W (Fd-3m) | vdW-DF3-opt2 | calculated energy gap 0.00 eV; vs experiment: W (Im-3m): band gap = 0 eV (a metal, no gap)
Ni$_{3}$RhPt$_{4}$ (I4/mmm) | r²SCAN | spontaneous magnetization 0.53 T | spin polarization at the Fermi level -28 %
SrSO4 (Pnma) | r²SCAN | energy above the convex hull 43 meV atom⁻¹ | E$_{coh}$ 5.07 eV atom⁻¹ | ρ 3.62 g cm⁻³; vs experiment: density = 3.955 g/cm³ (celestine, single crystal, 293 K)
HfPt$_{2}$Zn (Fm$\bar{3}$m) | r²SCAN | Re(ε) at 633 nm -8.4 | imaginary dielectric function ε$_{2}$(633 nm) 4.2